In experiments on Hf2Se3S (alloy, P-3m1), the band gap is 1.35 eV (300 K, optical absorption edge).
Task: estimate the r2SCAN+SOC result for Hf<sub>2</sub>Se<sub>3</sub>S in #164.
Answer: E<sub>g</sub> (r2SCAN+SOC) 0.70 eV

Task: estimate the r2SCAN+SOC result for KNa<sub>4</sub>GaO<sub>4</sub> (potassium sodium gallium oxide) in #61.
Answer: E<sub>g</sub> (r2SCAN+SOC) 3.20 eV

Q: What does r2SCAN+SOC give for Sr2CaSe3 in P-3m1?
A: The E<sub>g</sub> (r2SCAN+SOC) is 2.44 eV.

Q: What does r2SCAN+SOC give for C<sub>7</sub>H<sub>11</sub>Cl<sub>4</sub>N<sub>2</sub>Sb in #15?
A: The E<sub>g</sub> (r2SCAN+SOC) is 3.36 eV.

Task: estimate the r2SCAN+SOC result for Cu2CdSiTeS3 in Cm.
Answer: E<sub>g</sub> (r2SCAN+SOC) 1.02 eV

Q: What does r2SCAN+SOC give for K<sub>4</sub>BiIn<sub>3</sub>O<sub>8</sub> (potassium bismuth indium oxide) in #166?
A: The E<sub>g</sub> (r2SCAN+SOC) is 1.93 eV.

Task: estimate the r2SCAN+SOC result for AgWAsO<sub>6</sub> in #163.
Answer: E<sub>g</sub> (r2SCAN+SOC) 0.45 eV

Task: estimate the r2SCAN+SOC result for Tl2LaAcS4 in P2/m.
Answer: E<sub>g</sub> (r2SCAN+SOC) 2.27 eV

Q: What does r2SCAN+SOC give for C<sub>4</sub>H<sub>12</sub>O<sub>10</sub>Sr in #2?
A: The E<sub>g</sub> (r2SCAN+SOC) is 4.86 eV.

Task: estimate the r2SCAN+SOC result for RbLaF<sub>4</sub> (rubidium lanthanum fluoride) in #123.
Answer: E<sub>g</sub> (r2SCAN+SOC) 7.01 eV

Task: estimate the r2SCAN+SOC result for Bi<sub>6</sub>WO<sub>12</sub> (bismuth tungsten oxide) in #148.
Answer: E<sub>g</sub> (r2SCAN+SOC) 2.18 eV

Q: What does r2SCAN+SOC give for AgScP2Se6 in P-31c?
A: The E<sub>g</sub> (r2SCAN+SOC) is 1.73 eV.